Simulation summary

sodium lanthanum praseodymium sulfide (Na2LaPrS4) in P2/m, No. 10
functional: HSE06 hybrid DFT
remark: 4f levels left out
calculated direct band gap: 3.18 eV

barium calcium magnesium telluride (BaCaMgTe3) in Cmcm, No. 63
functional: HSE06 hybrid DFT
calculated direct band gap: 2.30 eV
calculated band gap with SOC: 1.92 eV
calculated lowest direct bandgap including spin-orbit interaction: 2.17 eV

Ag2CuP4O12 in C2/c, No. 15
functional: HSE06 hybrid DFT
calculated direct band gap: 3.40 eV

calcium beryllium selenide (CaBeSe2) in Fdd2, No. 43
functional: HSE06 hybrid DFT
calculated direct band gap: 3.14 eV
calculated band gap with SOC: 3.08 eV

barium thorium phosphide (BaThP2) in R-3m, No. 166
functional: HSE06 hybrid DFT
calculated direct band gap: 1.03 eV

Ba3In2(AsO4)4 in P21/c, No. 14
functional: HSE06 hybrid DFT
calculated direct band gap: 4.98 eV
calculated band gap with SOC: 4.98 eV

rubidium barium neptunium selenide (Rb3Ba2NpSe6) in C2/m, No. 12
functional: HSE06 hybrid DFT
calculated direct band gap: 1.17 eV

Dy3GaO6 in Cmc21
functional: HSE06 hybrid DFT
remark: 4f levels left out
calculated direct band gap: 5.49 eV

LaGdHf2O7 in Imma
functional: r2SCAN meta-GGA
calculated direct band gap: 4.31 eV
calculated band gap with SOC: 4.11 eV

iron vanadium telluride (FeVTe2) in Pmna, No. 53
functional: HSE06 hybrid DFT
calculated direct band gap: 0.30 eV

C12H12CuN8 in P-1
functional: HSE06 hybrid DFT
calculated direct band gap: 2.70 eV

C4H4BrN2NaO3 in C2/c, No. 15
functional: r2SCAN+rVV10
calculated direct band gap: 3.58 eV

BaZnOSe in Cmcm, No. 63
functional: HSE06 hybrid DFT
calculated direct band gap: 2.96 eV
calculated band gap with SOC: 2.91 eV
ρ: 5.89 g/cm³
formation energy ΔE_cp relative to the most competing phases: 45 meV atom⁻¹

thallium tin vanadium chloride (TlSnVCl6) in P312, No. 149
functional: HSE06 hybrid DFT
calculated direct band gap: 1.76 eV
calculated band gap with SOC: 1.72 eV

γ-TaON
functional: HSE06 hybrid DFT
calculated direct band gap: 3.64 eV
measured: smallest direct gap = 2.59 eV (powder, optical)

C14H13AgBF4N5 in P-1, No. 2
functional: HSE06 hybrid DFT
calculated direct band gap: 3.21 eV
calculated band gap with SOC: 3.17 eV

Cu2CdGeSe3S in Cm
functional: HSE06 hybrid DFT
calculated direct band gap: 1.02 eV
calculated band gap with SOC: 0.97 eV
calculated lowest direct bandgap including spin-orbit interaction: 0.97 eV

francium sodium iron fluoride (Fr2NaFeF6) in Fm-3m, No. 225
functional: HSE06 hybrid DFT
calculated direct band gap: 5.33 eV
calculated band gap with SOC: 5.31 eV

Zr2MoO4(PO4)2 in Pbcn, No. 60
functional: HSE06 hybrid DFT
calculated direct band gap: 4.72 eV
calculated band gap with SOC: 4.72 eV

zinc titanium fluoride (ZnTiF6) in R-3, No. 148
functional: r2SCAN meta-GGA
calculated direct band gap: 4.65 eV

SrAlH4I in C2/m, No. 12
functional: r2SCAN meta-GGA
calculated direct band gap: 4.08 eV
calculated band gap with SOC: 3.81 eV

potassium thallium oxide (K5Tl3O) in Cmcm, No. 63
functional: HSE06 hybrid DFT
calculated direct band gap: 0.41 eV
calculated band gap with SOC: 0.42 eV
calculated lowest direct bandgap including spin-orbit interaction: 0.54 eV

PbReO4I in Pmn21, No. 31
functional: HSE06 hybrid DFT
calculated direct band gap: 3.05 eV
calculated band gap with SOC: 2.45 eV
calculated lowest direct bandgap including spin-orbit interaction: 2.56 eV

AgHfF5 in Immm
functional: HSE06 hybrid DFT
calculated direct band gap: 5.25 eV
calculated band gap with SOC: 4.77 eV
calculated lowest direct bandgap including spin-orbit interaction: 5.13 eV